When ZnCaF4 (I41/a) is measured, the melting point is 796 °C. PET-MAD corrected by r2SCAN, by thermodynamic integration gives scheelite-type ZnCaF₄ a melting temperature of 1015 K, a ΔH_fus (DFT-corrected potential) of 61.2 kJ/mol and a volume change on melting (DFT-corrected potential) of 5.0 %.
PET-MAD corrected by r2SCAN, by thermodynamic integration gives SrAc2Sc2O7 (I4/mmm) a melting temperature of 2021 K, a ΔH_fus (DFT-corrected potential) of 263 kJ/mol and a volume change on melting (DFT-corrected potential) of 14.0 %.
PET-OMat corrected by r2SCAN, by thermodynamic integration predicts that rhombohedral intermetallic Sc₂Ni₃Be₁₄ (R-3m) has a melting temperature of 1435 K, a ΔH_fus (DFT-corrected potential) of 329 kJ/mol and a volume change on melting (DFT-corrected potential) of 2.4 %.
PET-MAD corrected by r2SCAN, by thermodynamic integration gives hexagonal intermetallic Zr₄Al₃ (P6/mmm) a melting temperature of 1786 K, a ΔH_fus (DFT-corrected potential) of 184.1 kJ/mol and a volume change on melting (DFT-corrected potential) of 4.6 %.
In experiments on TaYO4 (I41/a), the melting point is 2363 K (DTA in sealed W crucibles). PET-MAD corrected by r2SCAN, by thermodynamic integration gives M-TaYO₄ (C2/c) a melting temperature of 2123 K, a ΔH_fus (DFT-corrected potential) of 120.0 kJ/mol and a volume change on melting (DFT-corrected potential) of 11.1 %.
PET-MAD corrected by r2SCAN, by thermodynamic integration predicts that hexagonal intermetallic Zr₅CuSn₃ (P6₃/mcm) has a melting temperature of 2081 K, a ΔH_fus (DFT-corrected potential) of 337.5 kJ/mol and a volume change on melting (DFT-corrected potential) of 7.2 %.